Cd1 Pb1 S2 in P4/mmm | r2SCAN | near-Fermi-level density of states (DOS, window half-width ≈ 0.2 eV): 0.101 states/eV per atom
Mo1 S2 in R-3m | r2SCAN | near-Fermi-level density of states (DOS, window half-width ≈ 0.2 eV): 0.450 states/eV per atom | ⟨v_F⟩: 3.578 10⁵ m/s
Mg1 N1 Sc2 in P63/mmc | v2-sregTM | near-Fermi-level density of states (DOS, window half-width ≈ 0.2 eV): 0.965 states/eV per atom
TiF in R-3m, sheet, 1 layer | HSE06+D3(BJ) | near-Fermi-level density of states (DOS, window half-width ≈ 0.2 eV): 0.266 states/eV per atom
Sr2Cr2O5 in Pmmm, spins alternating (001) planes | PBEsol (remark: doubtful) | near-Fermi-level density of states (DOS, window half-width ≈ 0.2 eV): 0.484 states/eV per atom | spin polarisation near the Fermi level: -36.82 % | largest local spin magnetic moment μ_spin: 2.030 μB
Ta3Co2 in I4/mmm | r²SCAN+rVV10 | near-Fermi-level density of states (DOS, window half-width ≈ 0.2 eV): 1.119 states/eV per atom
Co7 Rh1 in Fm-3m | PBEsol | near-Fermi-level density of states (DOS, window half-width ≈ 0.2 eV): 1.264 states/eV per atom | spin polarisation near the Fermi level: -56.08 % | G_VRH: 116.7 GPa | Young's modulus (Voigt–Reuss–Hill average): 300.5 GPa | elastic stiffness coefficient c11: 329.5 GPa | elastic stiffness coefficient c12: 189.0 GPa
Ge3 Pt1 Sr1 in I4mm, (001) biaxial strain, ε_∥ = -4.5%, ε_⊥ = 0 | r2SCAN | near-Fermi-level density of states (DOS, window half-width ≈ 0.2 eV): 0.268 states/eV per atom | E_strain: 57.35 meV per atom | mean in-plane stress σ_∥ (positive = tensile): -10.98 GPa
Ge3 Mo1 Si1 W1 in Cm | LDA | near-Fermi-level density of states (DOS, window half-width ≈ 0.2 eV): 0.199 states/eV per atom
L12-ordered CrPt3, -1.5% (110) biaxial strain | WC | near-Fermi-level density of states (DOS, window half-width ≈ 0.2 eV): 1.137 states/eV per atom | ⟨v_F⟩: 3.305 10⁵ m/s | spin polarisation near the Fermi level: 56.97 % | largest local spin magnetic moment μ_spin: 2.617 μB [expt.: unstrained CrPt3 (Pm-3m): ordered moment 2.88 μB (for Cr, polarized neutron diffraction)]
B1 Ni1 Rh2 Y1 in P4/mmm, +1% uniaxial strain parallel to [100] | PBEsol | near-Fermi-level density of states (DOS, window half-width ≈ 0.2 eV): 0.063 states/eV per atom | E_strain: 1.257 meV per atom | uniaxial stress (tension positive): 2.939 GPa
Al1 Au2 Ga1 Y1 in P4/nmm, (001) biaxial strain, ε_∥ = +1.6%, ε_⊥ = 0 | r2SCAN | near-Fermi-level density of states (DOS, window half-width ≈ 0.2 eV): 0.441 states/eV per atom | mean in-plane stress σ_∥ (positive = tensile): 3.416 GPa